{"compound": "Ba2CuTeO6", "space_group": "#36", "method": "r2SCAN+U", "average volume per atom [Å^3/atom]": 14.3, "measured": "Ba2CuTeO6 (I4/m): volume 13.50 Å³/atom (diffraction)"}
{"compound": "Pd4AuCuSn2", "space_group": "Pmmm", "method": "PET-OMat-S (machine-learned potential)", "average volume per atom [Å^3/atom]": 16.6}
{"compound": "Ca2CdI6", "space_group": "#162", "method": "r2SCAN+D3(BJ)", "average volume per atom [Å^3/atom]": 39.2}
{"compound": "Al2PN", "space_group": "P4/mmm", "method": "r²SCAN", "average volume per atom [Å^3/atom]": 12.4}
{"compound": "V3Sb4", "space_group": "#69", "method": "r2SCAN+rVV10", "average volume per atom [Å^3/atom]": 22.6}
{"compound": "Sr3Fe2IrO9", "space_group": "#164", "method": "r2SCAN+U", "average volume per atom [Å^3/atom]": 12.3}
{"compound": "Ta2W5Mo5", "space_group": "#12", "method": "r²SCAN", "average volume per atom [Å^3/atom]": 16.1}
{"compound": "C20H18F2N2O4", "space_group": "#2", "system": "at a pressure of 0.5 GPa", "method": "rVV10", "average volume per atom [Å^3/atom]": 8.5}
{"compound": "ClF", "space_group": "#36", "method": "rev-vdW-DF2", "average volume per atom [Å^3/atom]": 20.6}
{"compound": "NbNiSi", "space_group": "#186", "method": "PET-OMat-S (machine-learned potential)", "average volume per atom [Å^3/atom]": 14.0}
{"compound": "Co2Cu3", "space_group": "#166", "method": "r²SCAN", "average volume per atom [Å^3/atom]": 11.2}
{"compound": "MoFeB", "space_group": "#62", "method": "r²SCAN", "average volume per atom [Å^3/atom]": 10.5}
{"compound": "Mg2HfZrN4", "space_group": "#10", "method": "PET-OMAD-S+D3(BJ) (machine-learned potential)", "average volume per atom [Å^3/atom]": 10.9}
{"compound": "Lu6Al2CO", "space_group": "P4/mmm", "system": "1 + 1 superlattice", "method": "r²SCAN", "average volume per atom [Å^3/atom]": 20.2}
{"compound": "Ta8Co", "space_group": "#139", "method": "GGA-PBEsol", "average volume per atom [Å^3/atom]": 16.8}
{"compound": "SrSnO3", "space_group": "#148", "method": "PET-OMAD-S (machine-learned potential)", "average volume per atom [Å^3/atom]": 14.6, "measured": "SrSnO3 (Pnma): volume 13.13 Å³/atom (diffraction)"}
{"compound": "TaW2N5", "space_group": "#157", "method": "r²SCAN", "average volume per atom [Å^3/atom]": 10.6}
{"compound": "Ta3Nb2", "space_group": "#139", "method": "r²SCAN", "average volume per atom [Å^3/atom]": 18.0}
{"compound": "SiC", "space_group": "#187", "system": "at a pressure of 3 GPa", "method": "GFN1-xTB (tight binding)", "average volume per atom [Å^3/atom]": 14.3, "measured": "SiC (R3m) at ambient pressure: volume 10.35 Å³/atom (diffraction)"}
{"compound": "Mn5Co6Ge", "space_group": "#71", "system": "uniaxial strain ε = -2% along [001]", "method": "PET-OMat-S (machine-learned potential)", "average volume per atom [Å^3/atom]": 11.5}
{"compound": "Cd2HfNbO6", "space_group": "R3", "method": "HSE", "average volume per atom [Å^3/atom]": 15.7}
{"compound": "ZnGa4ON4", "space_group": "#186", "method": "r²SCAN", "average volume per atom [Å^3/atom]": 11.5}
{"compound": "Na3ThPu2Se6", "space_group": "#12", "method": "r2SCAN+rVV10", "average volume per atom [Å^3/atom]": 26.8}
{"compound": "Ti2V5C4N3", "space_group": "R-3m", "method": "r²SCAN", "average volume per atom [Å^3/atom]": 9.1}
{"compound": "NiAs-type BeTe", "method": "r²SCAN", "average volume per atom [Å^3/atom]": 19.4}
{"compound": "ZrTaAg", "space_group": "#129", "method": "AM05", "average volume per atom [Å^3/atom]": 18.6}
{"compound": "YMn7O12", "space_group": "#204", "method": "r2SCAN+U", "average volume per atom [Å^3/atom]": 10.3}
{"compound": "TiVNi6", "space_group": "#187", "method": "r²SCAN", "average volume per atom [Å^3/atom]": 11.1}
{"compound": "Ba3Sr3Ca", "space_group": "#12", "method": "r²SCAN", "average volume per atom [Å^3/atom]": 61.6}
{"compound": "Ta2CO", "space_group": "#164", "method": "HSEsol+SOC", "average volume per atom [Å^3/atom]": 11.0}
{"compound": "Sr4Pt3P", "space_group": "#25", "method": "r²SCAN", "average volume per atom [Å^3/atom]": 26.8}
{"compound": "Y5Ge2B8", "space_group": "P4/mbm", "method": "r²SCAN", "average volume per atom [Å^3/atom]": 14.3}